crystal, space group, theory, result, observed
natisite-type Li2VSiO5, -, HSE06, largest sphere-integrated V moment magnitude 0.71 Bohr magnetons, "ordered moment 0.55 μB (powder, for V, 1.5 K, polarised neutron diffraction)"
rhombohedral CoSn(BO3)2, No. 148, HSE06, largest sphere-integrated Co moment magnitude 2.67 Bohr magnetons, -
triclinic Ca9Ga10Nb2Si6O42, No. 1, HSE06, largest sphere-integrated O moment magnitude 0.60 Bohr magnetons, -
KNa2CrBr6, R3, HSE06, largest sphere-integrated Cr moment magnitude 2.94 Bohr magnetons, -
tetragonal Cs2CdCrBr6, No. 139, HSE06, largest sphere-integrated Cr moment magnitude 3.57 Bohr magnetons, -
monoclinic Rb2Ni(SeO4)2·6H2O, No. 14, HSE06, largest sphere-integrated Ni moment magnitude 1.74 Bohr magnetons, -
monoclinic NaMnIBr2, No. 11, HSE06, largest sphere-integrated Mn moment magnitude 4.53 Bohr magnetons, -
Ra2GdUO6, Fm-3m, HSE06, largest sphere-integrated Gd moment magnitude 6.86 Bohr magnetons; largest sphere-integrated U moment magnitude 0.88 Bohr magnetons, -
CoTa2O6, P42/mnm, HSE06, largest sphere-integrated Co moment magnitude 2.64 Bohr magnetons, -
Cs2Mn(SeO4)2·6H2O Tutton's salt, -, HSE06, largest sphere-integrated Mn moment magnitude 4.30 Bohr magnetons, -
Sr2PbNiO5, Cmc21, HSE06, largest sphere-integrated Ni moment magnitude 1.64 Bohr magnetons, -
tetragonal Sr2NiF6, No. 136, HSE06, largest sphere-integrated Ni moment magnitude 1.77 Bohr magnetons, -
triclinic Sr16Mn8O29, No. 1, HSE06, largest sphere-integrated Mn moment magnitude 3.20 Bohr magnetons, -
tetragonal Mg2MoO4, No. 91, HSE06, largest sphere-integrated Mo moment magnitude 1.04 Bohr magnetons, -
PtAu(SO4)2, C2/m, HSE06, largest sphere-integrated Pt moment magnitude 0.57 Bohr magnetons, -
monoclinic KFe2Br8, No. 12, HSE06, largest sphere-integrated Fe moment magnitude 3.87 Bohr magnetons; largest sphere-integrated Br moment magnitude 0.16 Bohr magnetons, -
triclinic NiV2Te2O10, No. 2, HSE06, largest sphere-integrated Ni moment magnitude 1.71 Bohr magnetons, -
orthorhombic LiRuO2, No. 58, HSE06, largest sphere-integrated Ru moment magnitude 0.24 Bohr magnetons, -
orthorhombic LiAgCuBr4, No. 74, HSE06, largest sphere-integrated Cu moment magnitude 0.59 Bohr magnetons, -
Mn2(TeO3)Br2, P21/m, HSE06, largest sphere-integrated Mn moment magnitude 4.22 Bohr magnetons, -
orthorhombic Fe3OF5, No. 65, HSE06, largest sphere-integrated Fe moment magnitude 3.90 Bohr magnetons, -
orthorhombic Zn3Fe2O7, No. 36, HSE06, largest sphere-integrated Fe moment magnitude 3.33 Bohr magnetons, -
rhombohedral La2FeAlO6, No. 148, HSE06, largest sphere-integrated Fe moment magnitude 4.03 Bohr magnetons; largest sphere-integrated O moment magnitude 0.10 Bohr magnetons, -
rhombohedral Sc7NCl12, No. 148, HSE06, largest sphere-integrated Sc moment magnitude 0.45 Bohr magnetons, -
orthorhombic K2RhS2, No. 71, HSE06, largest sphere-integrated Rh moment magnitude 0.63 Bohr magnetons, -
cobalt pentlandite (Co9S8), -, HSE06, largest sphere-integrated Co moment magnitude 1.46 Bohr magnetons, -
cubic KAg7Br12, No. 204, HSE06, largest sphere-integrated Ag moment magnitude 0.24 Bohr magnetons; largest sphere-integrated Br moment magnitude 0.19 Bohr magnetons, -
triclinic Yb2CoRuO6, No. 2, HSE06, largest sphere-integrated Co moment magnitude 2.56 Bohr magnetons; largest sphere-integrated Ru moment magnitude 1.14 Bohr magnetons; largest sphere-integrated Yb moment magnitude 0.98 Bohr magnetons, -
rhombohedral InVF6, No. 148, HSE06, largest sphere-integrated V moment magnitude 1.55 Bohr magnetons, -
Bi2FeTiO6, P1, HSE06, largest sphere-integrated Fe moment magnitude 3.39 Bohr magnetons, -
pyroxene CaCoGe2O6, -, HSE06, largest sphere-integrated Co moment magnitude 2.63 Bohr magnetons, "ordered moment 3.28 μB (for Co, 1.4 K, neutron powder diffraction)"
monoclinic Gd5V2O12, No. 5, HSE06, largest sphere-integrated Gd moment magnitude 6.88 Bohr magnetons; largest sphere-integrated V moment magnitude 0.75 Bohr magnetons, -